Computed values

hcp europium in P6_3/mmc, #194 | r2SCAN meta-GGA | volume: 43 Å3/atom [experimental value: Eu (Im-3m): volume 47.13 Å³/atom (5 K, diffraction)]